First-principles data

We ran DFT (r2SCAN) on Rb<sub>2</sub>USb<sub>3</sub>O<sub>12</sub> (space group R-3m) and found that its calculated band gap is 0.0 eV.

When Ca3CdO4 (space group Pmmm) (-1.5% biaxial strain in the (001) plane, other dimensions held) is calculated with DD-r²SCANH, the calculated band gap is 5.0 eV.

We ran AM05 on Ag<sub>2</sub>H<sub>6</sub>As<sub>2</sub>IBr (space group Pm) and found that its calculated band gap is 2.0 eV.

When the (0 0 1) inverse perovskite Ba<sub>3</sub>GeO surface (space group Pnma) (thickness t = 7.4 Å) is calculated with hybrid DFT (HSE06), the calculated band gap is 0.3 eV. As measured, bulk Ba3GeO (orthorhombic inverse perovskite, Pnma) has a band gap of 0.58 eV (ceramic, 300 K, diffuse reflectance).

When LuNbSi (space group P4/nmm) (at the lattice parameters of YNbSi) is calculated with DFT (r2SCAN), the calculated band gap is 0.0 eV.

When Fr2AgBr5 (space group I4mm) is calculated with hybrid DFT (HSE06), the calculated band gap is 0.9 eV.

We ran DFT (r2SCAN) on the (0001) Nb<sub>4</sub>V<sub>2</sub>Mo<sub>3</sub> surface (space group P-3m1) (thickness t = 16.3 Å) and found that its calculated band gap is 0.0 eV.

We ran HSE06+D3 on K<sub>2</sub>SeS<sub>4</sub> (space group C2/m) and found that its calculated band gap is 1.6 eV.

When GeVSe4 (space group P2/m) is calculated with r²SCAN+rVV10, the calculated band gap is 0.0 eV.

We ran HISS on UPtSn (space group P-62m) (+1.5% strain applied along the [1-100] axis) and found that its calculated band gap is 0.0 eV.

When BaZnSi<sub>2</sub>N<sub>4</sub> (space group I-4) is calculated with hybrid DFT (HSE06), the calculated band gap is 1.8 eV.

We ran DFT (r2SCAN) on CaCoIn<sub>5</sub> (space group P4/mmm) and found that its calculated band gap is 0.0 eV.

When C<sub>32</sub>H<sub>28</sub>Cl<sub>2</sub>CuN<sub>4</sub> (space group P-1) is calculated with r²SCAN+rVV10, the calculated band gap is 1.5 eV.

We ran DFT (r2SCAN) on Li<sub>4</sub>Ge (space group P2<sub>1</sub>3) and found that its calculated band gap is 0.3 eV.

We ran r²SCAN+rVV10 on VMoSe<sub>2</sub>S<sub>2</sub> (space group P-6m2) and found that its calculated band gap is 0.0 eV.

When Li2MgGeBr6 (space group R3) is calculated with hybrid DFT (HSE06), the calculated band gap is 4.1 eV.

When Ce2PI2 (space group P-3m1) is calculated with hybrid DFT (HSE06), the calculated band gap is 0.0 eV.

When rubidium niobate (space group R3m) (at the lattice parameters of KNbO<sub>3</sub>) is calculated with hybrid DFT (HSE06), the calculated band gap is 3.9 eV.

When YMoN<sub>3</sub> (space group C2/c) is calculated with DD-r²SCANH with spin-orbit coupling, the calculated band gap is 3.2 eV.

When Au<sub>3</sub>PSe<sub>4</sub> (space group Pmn2<sub>1</sub>) is calculated with SOGGA11-X, the calculated band gap is 2.2 eV.

When Sr<sub>3</sub>Bi<sub>2</sub>Se<sub>6</sub> (space group R-3m) is calculated with DD-r²SCANH, the calculated band gap is 1.5 eV.

When Zn2TeS (space group P1) is calculated with r²SCAN+rVV10, the calculated band gap is 1.7 eV. Experiment gives ZnS0.5Te0.5 (alloy) a band gap of 2.36 eV.

When Cu2HgSnTe2Se2 (space group C2) is calculated with r²SCAN+rVV10, the calculated band gap is 0.0 eV.

When Cs<sub>2</sub>PuI<sub>6</sub> (space group Fm-3m) is calculated with hybrid DFT (HSE06), the calculated band gap is 1.3 eV.

When hexagonal chromium disilicide (-1.5% isotropic strain within the (0001) plane) is calculated with DFT (r2SCAN), the calculated band gap is 0.6 eV. As measured, unstrained CrSi2 (C40, P6222) has a band gap of 0.35 eV (thermal gap, resistivity and Hall effect).

We ran GW (G0W0@r²SCAN) on PbPo (space group Fm-3m) and found that its calculated band gap is 0.7 eV.

When Cd3HgS4 (space group Cmmm) (on the lattice of Mg3HgS4) is calculated with hybrid DFT (HSE06), the calculated band gap is 0.4 eV.

We ran DFT (r2SCAN) on ZrTa<sub>2</sub>C (space group P6<sub>3</sub>/mmc) (non-spin-polarized) and found that its calculated band gap is 0.0 eV.

We ran r²SCAN+rVV10 on Rb2NaBiBr6 (space group P21/c) and found that its calculated band gap is 3.7 eV.

We ran DD-r²SCANH on BaSrScSbO<sub>6</sub> (space group R3) (at the lattice parameters of BaSrScBiO<sub>6</sub>) and found that its calculated band gap is 6.0 eV.

When KGd(CO<sub>3</sub>)<sub>2</sub> (space group C2/c) is calculated with hybrid DFT (HSE06), the calculated band gap is 6.2 eV.

We ran hybrid DFT (HSE06) on Li<sub>7</sub>W<sub>5</sub>O<sub>16</sub> (space group Cm) and found that its calculated band gap is 0.7 eV.